1. K2Si4O9 [No. 176]: r2SCAN mean atomic volume 12 A^3/atom; vs experiment: volume = 12.00 Å³/atom (diffraction)
2. rock-salt ZnO [Fm-3m]: TPSS mean atomic volume 10 A^3/atom; vs experiment: ZnO (P63mc): volume = 11.90 Å³/atom (293 K, diffraction)